{"formula": "Zn on top of α-Ga2O3 (0001)", "xc": "r²SCAN with HSE06 band edges", "remark": "this method failed its lab check", "φBn [eV]": 0.51, "φBp [eV]": 4.12}
{"formula": "Ti2MnRh2CuGa2", "sg": "P-4m2", "case": "neutral antisite Mn on the Ga sublattice, 32 atoms/cell", "xc": "DFT-r2SCAN", "average DOS within approximately ±0.4 eV of the Fermi level [states/eV per atom]": 0.400, "electron spin polarization in an energy window around EF [%]": 6.97, "total spin magnetic moment of the cell [Bohr magnetons]": 4.336, "maximum spin magnetic moment on a single atom [Bohr magnetons]": 3.923}
{"formula": "CePaC2", "sg": "R-3m", "case": "(10-14) surface", "xc": "DFT-r2SCAN", "remark": "on (10−14), next to C, Ce and Pa", "final-state energy for N2 dissociation onto adjacent sites (r2SCAN) [eV]": -2.34}
{"formula": "Ag2MoBr6", "sg": "R-3", "xc": "DFT-r2SCAN", "magnetization M [μ_B/atom]": 0.2}
{"formula": "TiFeO4", "sg": "I-4m2", "case": "Ru substituting for Fe, 1 in 5", "xc": "DFT (LDA)", "remark": "doubtful", "average DOS within approximately ±0.4 eV of the Fermi level [states/eV per atom]": 0.483, "electron spin polarization in an energy window around EF [%]": -47.32, "total spin magnetic moment of the cell [Bohr magnetons]": 11.99, "maximum spin magnetic moment on a single atom [Bohr magnetons]": 2.837}
{"formula": "β-AgGaO2", "xc": "DFT-r2SCAN", "volume [Å³/atom]": 14, "measured": "volume = 13.59 Å³/atom (293 K, diffraction)"}
{"formula": "La2O2Te", "sg": "I4/mmm", "case": "F replacing Te", "xc": "DD-RSH-CAM", "E(1+/0) - E_VBM [eV]": 2.56, "E_CBM - E(1+/0) [eV]": 0.50}
{"formula": "Nb3MoRu2", "sg": "P4/mmm", "case": "under uniaxial strain of +1.5% in the [001] direction, other dimensions fixed", "xc": "DFT-r2SCAN", "R at 589 nm [%]": 64.21, "index of refraction n for 589 nm light": 4.394, "Im(ñ) at 589 nm": 4.473, "index of refraction n for 193 nm light": 0.952, "Im(ñ) at 193 nm": 3.093}
{"formula": "La7BiSb2N2", "sg": "I4/mmm", "xc": "r²SCAN+rVV10", "nearest-neighbour La–N distance [angstrom]": 2.44, "nearest-neighbour La–Sb distance [angstrom]": 3.35, "nearest-neighbour La–Bi distance [angstrom]": 3.50}
{"formula": "Tl3I2Br", "sg": "Immm", "xc": "r²SCAN+rVV10", "electron occupation of the 6s subshell per thallium atom": 2.0, "Tl 6s-band center vs. VBM (occupied states) [eV]": -4.20, "electron occupation of the 6p subshell per thallium atom": 0.9, "electron occupation of the 5p subshell per iodine atom": 5.2, "I 5p-band center vs. VBM (occupied states) [eV]": -1.73, "electron occupation of the 4p subshell per bromine atom": 5.4}
{"formula": "In3SnSe6", "sg": "P2_1/m", "xc": "r²SCAN+rVV10", "calculated band gap [eV]": 0.0}
{"formula": "KPdScCl6", "sg": "P312", "xc": "r²SCAN+rVV10", "ΔEf [eV atom⁻¹]": -1.8}
{"formula": "CoAlB", "sg": "Pmmn", "xc": "DFT-r2SCAN", "volume [Å³/atom]": 10}
{"formula": "Sc2AgAu", "sg": "P4/mmm", "xc": "DFT-r2SCAN", "EFG tensor eigenvalue Vzz for Sc [×10²¹ V/m²]": 0.62, "EFG asymmetry (Sc)": 0.95, "magnitude of the Sc quadrupole coupling constant [MHz]": 3.31, "max. NQR freq. (Sc) [MHz]": 0.641, "EFG tensor eigenvalue Vzz for Ag [×10²¹ V/m²]": -2.34, "EFG asymmetry (Ag)": 0.00}
{"formula": "Ni2IrSb6", "sg": "P-31m", "case": "recoil-free γ-ray resonance absorption by antimony-121", "xc": "DFT-r2SCAN", "Sb isomer shift δ (vs. InSb) [mm/s]": -0.48, "eQV_zz(Sb) [mm/s]": -8.23, "EFG tensor eigenvalue Vzz for Sb [×10²¹ V/m²]": 18.8, "EFG asymmetry (Sb)": 0.27}
{"formula": "Au2InSb", "sg": "Pm", "xc": "DFT-PBEsol", "volume [Å³/atom]": 21}
{"formula": "tetragonal PtS", "case": "negative charge carriers (e⁻)", "xc": "HSE06 + spin-orbit coupling", "S at carrier concentration 1e+18 cm⁻³ and T = 900 K [μV K⁻¹]": -658, "S at carrier concentration 1e+19 cm⁻³ and T = 900 K [μV K⁻¹]": -460, "S at carrier concentration 1e+20 cm⁻³ and T = 900 K [μV K⁻¹]": -269, "S at carrier concentration 1e+21 cm⁻³ and T = 900 K [μV K⁻¹]": -118}
{"formula": "Cs2AgI3", "sg": "Pnma", "xc": "r²SCAN+rVV10", "mean on-site force constant Φii of Cs [N/m]": 26, "mean on-site force constant Φii of Ag [N/m]": 35, "mean on-site force constant Φii of I [N/m]": 38}
{"formula": "Y2Ir4ZnGa3", "sg": "P-4m2", "xc": "DFT-r2SCAN", "EFG tensor eigenvalue Vzz for Y [×10²¹ V/m²]": 0.83, "EFG asymmetry (Y)": 0.60, "EFG tensor eigenvalue Vzz for Zn [×10²¹ V/m²]": -0.12, "EFG asymmetry (Zn)": 0.00, "magnitude of the Zn quadrupole coupling constant [MHz]": 0.348, "max. NQR freq. (Zn) [MHz]": 0.105}
{"formula": "BaAg3AuCd (21-31) surface", "sg": "P-6m2", "xc": "DFT-r2SCAN", "γ_surf [J/m^2]": 0.7}
{"formula": "Ba4AsP2", "sg": "I-42d", "xc": "r²SCAN+rVV10", "normalized volume derivative of the magnetic moment, (V/M)(dM/dV)": 0.53, "bulk modulus (K) [GPa]": 36.3}
{"formula": "PbZnTe2", "sg": "P-4m2", "xc": "DFT-PBEsol", "lowest Γ-point phonon frequency excluding acoustic modes (imaginary reported as negative) [cm⁻¹]": -25.61}
{"formula": "LaMg6Ag2", "sg": "P4/mmm", "xc": "DFT-r2SCAN", "absorption cross section per unit volume of a small sphere in water from 400 to 700 nm [μm²/μm³]": 12, "absorption cross section per unit volume of a small sphere in water from 700 to 1350 nm [μm²/μm³]": 3.3}
{"formula": "RbAg2YCl6", "sg": "R3", "xc": "r²SCAN+rVV10", "electron density-of-states effective mass [mₑ]": 0.44, "conduction band effective density of states Nc at 300 K [cm⁻³]": 7.2e+18, "energy separation to the next conduction band [eV]": 0.99, "hole effective mass [mₑ]": 1.8, "m*_DOS,h [mₑ]": 7.2, "valence-band effective DOS at 300 K [cm⁻³]": 4.9e+20}
{"formula": "TaV5W4", "sg": "P4/mmm", "case": "(110) surface, 8.7 Å film", "xc": "DFT-PBEsol", "average DOS within approximately ±0.2 eV of the Fermi level [states/eV per atom]": 1.015}
{"formula": "ZnTa2(P2O7)3", "sg": "P2_1/c", "xc": "DFT-r2SCAN", "modulus of elasticity in shear [GPa]": 46.8, "Young's modulus E [GPa]": 101, "negative ratio of transverse to axial strain": 0.08, "density [g/cm³]": 3.97, "bulk modulus (K) [GPa]": 35.4, "universal anisotropy": 0.82}
{"formula": "Sr2MgAg3Ga4", "sg": "P-4m2", "xc": "DFT-r2SCAN", "ε1 at 633 nm": -14, "imaginary permittivity ε″ at 633 nm": 10}
{"formula": "CoAg6Al", "sg": "P4/mmm", "xc": "LDA (VWN)", "magnetization M [μ_B/atom]": 0.0}
{"formula": "Sr2Si3", "sg": "Cmcm", "case": "-2.4% biaxial strain in the (001) plane", "xc": "DFT-r2SCAN", "remark": "doubtful", "average DOS within approximately ±0.2 eV of the Fermi level [states/eV per atom]": 0.482}
{"formula": "CaYCuTe3", "sg": "P2_1/m", "xc": "r²SCAN + spin-orbit coupling", "remark": "The undoped crystal's own electrons and holes change the coefficient by 10 μV/K or more up to 10¹⁸ per cm³ at 600 K and up to 10¹⁹ at 900 K, and the second set's often at heavier doping and lower temperature too. Those values, of which some even have their sign reversed, hang on the gap, and on giving electrons and holes the same relaxation time. r2SCAN usually makes a gap too narrow. HSE06 gives these bands a gap of 0.92 eV", "undoped Seebeck coefficient at 300 K [μV K⁻¹]": -167, "undoped Seebeck coefficient at 600 K [μV K⁻¹]": -123, "undoped Seebeck coefficient at 900 K [μV K⁻¹]": -106}
{"formula": "Ag2AlBSe4", "sg": "I-4", "case": "B vacancy defect", "xc": "DFT-HSE06", "E(0/1-) - E_VBM [eV]": 0.59, "E_CBM - E(0/1-) [eV]": 1.77, "E(1-/2-) - E_VBM [eV]": 1.14, "E_CBM - E(1-/2-) [eV]": 1.22, "E(2-/3-) - E_VBM [eV]": 1.35, "E_CBM - E(2-/3-) [eV]": 1.01}
{"formula": "CdInSbSe", "case": "(11-20) film, about 9 Å thick (on the ordered crystal's own axes), with As for the outermost Sb", "xc": "mTASK", "ionization potential [eV]": 5.4}